Calculated properties

Formula & Space group & Case & Method & Remark & Result & observed \\
\hline
Li2PtF6 & P42/mnm & holes & HSE06 + SOC & The holes are so heavy that they may hop rather than move in bands, which the calculation assumes & absolute Seebeck coefficient S(T = 600 K) at doping level N = 1e+18 cm⁻³ 858 μV K⁻¹; absolute Seebeck coefficient S(T = 600 K) at doping level N = 1e+19 cm⁻³ 659 μV K⁻¹; absolute Seebeck coefficient S(T = 600 K) at doping level N = 1e+20 cm⁻³ 461 μV K⁻¹; absolute Seebeck coefficient S(T = 600 K) at doping level N = 1e+21 cm⁻³ 259 μV K⁻¹ & - \\
MgGaAlS3Se & Cc & - & MACE-MPA-0 (machine-learned potential) & - & Hill shear modulus 19.25 GPa; aggregate Young's modulus Y (VRH) 49.30 GPa; highest zone-center phonon frequency of the computed cell 474.9 1/cm; ΔE relative to the P1 configuration 33.74 meV atom⁻¹; νH 0.280; longitudinal sound velocity vl (polycrystalline) 4.606 km s⁻¹ & - \\
Y2Co14B & No. 136 & - & DFT (r2SCAN) & - & B magnetic moment -0.11 μB & - \\
Ti2VCo & No. 123 & - & DFT (r2SCAN) & - & ρλ along the worst axis 35.9 ×10⁻¹⁶ Ω m² & - \\
Li2Ca(CO3)2 & No. 148 & - & hybrid DFT (HSE06) & - & calculated minimum direct energy gap 7.09 eV; calculated E_gap with SO coupling 6.51 eV & - \\
PdC & No. 147 & - & r2SCAN+rVV10 & - & mass per unit volume 8.37 g/cm³; E_hull (compound itself excluded from the hull) 78 meV atom⁻¹; E_coh 6.00 eV per atom; density of states at the Fermi level 0.60 per eV per atom & - \\
V3In & No. 223 & external pressure of 6 GPa & HSEsol+SOC & - & atomic volume 14.0 A^3/atom & - \\
RuB & I41md & - & DFT (r2SCAN) & - & Ru 4d electron count per atom (filled states) 7.1; DOS-weighted average of E − EF over occupied Ru 4d states -3.48 eV; B 2p electron count per atom (filled states) 2.2; DOS-weighted average of E − EF over occupied B 2p states -4.18 eV & - \\
BaZrO3 & I4/mcm & +6.75% shear strain between [110] and [001] & DD-PBE0 & - & calculated Eg (direct) 4.738 eV & unstrained BaZrO3 (cubic perovskite, Pm-3m): smallest direct gap = 4.89 eV (UV-visible transmittance) \\
FeRu3Al4 & No. 123 & - & SevenNet-0 (machine-learned potential) & - & B0 158 GPa & - \\
Zr68Nb22B10 glass & - & - & DFT (r2SCAN) & a learned potential made the glass; this method failed its lab check & κ_tot at 100 K 2.16 W/m·K; κ_tot at 150 K 3.04 W/m·K; κ_tot at 200 K 3.89 W/m·K; κ_tot at 250 K 4.73 W/m·K; κ_tot at 400 K 7.27 W/m·K; κ_tot at 500 K 9.00 W/m·K & - \\
La2MgFeC & No. 123 & - & DFT (r2SCAN) & - & largest spin magnetic moment in an atom-centered sphere 2.14 μB & - \\
cubic Lu2O3(110)/cubic BaTe(100) heterojunction & - & - & r2SCAN+rVV10 with HSE06 band edges & - & valence-band offset (Lu2O3 minus BaTe) -2.34 eV; conduction-band offset (Lu2O3 minus BaTe) 1.33 eV & - \\
Na2MgSi5O12 & No. 13 & - & DFT (r2SCAN) & - & C46 -10.2 GPa & - \\
PdIn2 & No. 140 & - & DFT (r2SCAN) & - & real permittivity ε′ at 633 nm -13; imaginary part of the relative permittivity at 633 nm 11 & - \\
Ba3ZnNb2O9 & P-3m1 & Ti on Nb's site & hybrid DFT (HSE06) & - & transition level ε(-/+) measured from the VBM 1.16 eV; transition level ε(-/+) measured down from the CBM 3.20 eV & - \\